Calculated properties

| Compound | Symmetry | System | Theory | Remark | Enthalpy of formation [eV/atom] | expt. |
|---|---|---|---|---|---|---|
| RuSF2 | R-3m, rhombohedral | - | r2SCAN+rVV10 | - | -1.3 | - |
| 2H-TaS2 | - | - | r2SCAN+rVV10 | - | -1.2 | formation enthalpy = -354 kJ/mol (powder, Kubaschewski's thermochemical tables) |
| YFe2Ga2B | P4/mmm, tetragonal | - | DFT (r2SCAN) | - | -0.4 | - |
| Ge0.143Zn0.857Te | F-43m, cubic | random-alloy phase | r2SCAN+rVV10 | - | -0.4 | - |
| LiMgBN2 | I-4m2 | - | DFT (r2SCAN) | - | -1.1 | - |
| CaCuO(AsO4) | P212121, orthorhombic | - | DFT (r2SCAN) | - | -1.7 | - |
| CsSnSbS3 | P21/m, monoclinic | - | r2SCAN+rVV10 | - | -0.7 | - |
| NbMoSi | Fmmm | - | hybrid DFT (HSE06) | - | -0.5 | - |
| Pd6Ga2B | Fm-3m, cubic | - | DFT (r2SCAN) | - | -0.4 | - |
| Al2SSe2 | I41md, tetragonal | - | DFT (LDA) | doubtful: it includes the strain energy of another functional's geometry | -0.9 | - |
| In2Ga2As3Sb | P3m1, trigonal | - | rev-vdW-DF2 | - | -0.1 | - |
| Pt3InAs5 | R3m, rhombohedral | - | r2SCAN+rVV10 | - | -0.3 | - |
| Ba2SrCu3F14 | C2/c | - | DFT (r2SCAN) | - | -2.9 | - |
| InGa2As2Sb | Cm, monoclinic | - | hybrid DFT (HSE06) | - | -0.3 | - |
| Zr3InB4 | Pmmm, orthorhombic | - | OFR2 | - | -0.8 | - |
| Nb4VCrMn6 | I4/mmm, tetragonal | - | hybrid DFT (HSE06) | - | 0.7 | - |
| CaIr2O5 | Pm, monoclinic | - | DFT (r2SCAN) | - | -1.5 | - |
| RbKCuF4 | Cmcm, orthorhombic | - | DFT (r2SCAN) | - | -2.5 | - |
| Cs2CeAsS3Cl2 | Pnma, orthorhombic | - | r2SCAN+rVV10 | - | -1.8 | - |
| Ba2TiO4 | P21/c | - | optB88-vdW | - | -3.3 | formation enthalpy = -2233.4 kJ/mol (monoclinic, 298 K) |
| Rb2UBr6 | Fm-3m, cubic | - | DFT (r2SCAN) | - | -2.0 | - |
| Hf4PdCuP2 | Pm, monoclinic | - | DFT (r2SCAN) | - | -0.9 | - |
| TiV2C | Cmcm | - | AM05 | doubtful: it includes the strain energy of another functional's geometry | -0.4 | - |
| TaCo2NiSi5 | P3m1, trigonal | - | PET-OMat-S (machine-learned potential) | - | -0.4 | - |
| Cd3AlB8 | P6/mmm, hexagonal | - | DFT-PBEsol | - | 0.3 | - |
| C16H16FN3O4 | P-1, triclinic | - | r2SCAN+rVV10 | - | -0.3 | - |
| BaLa8Ir4 | C2/m, monoclinic | - | DFT (r2SCAN) | - | -0.6 | - |
| BaAg2Al3 | P6/mmm, hexagonal | - | DFT (r2SCAN) | - | -0.3 | - |
| NaTlSrI4 | Imma, orthorhombic | - | r2SCAN+rVV10 | - | -1.4 | - |
| EuCoP2O7 | P-1, triclinic | - | r2SCAN+U | - | -2.6 | - |
| GeMo2N4 | Cm, monoclinic | - | DFT (r2SCAN) | - | -0.4 | - |
| AlB3N3As | P-6m2, hexagonal | - | DFT (LDA) | - | 1.8 | - |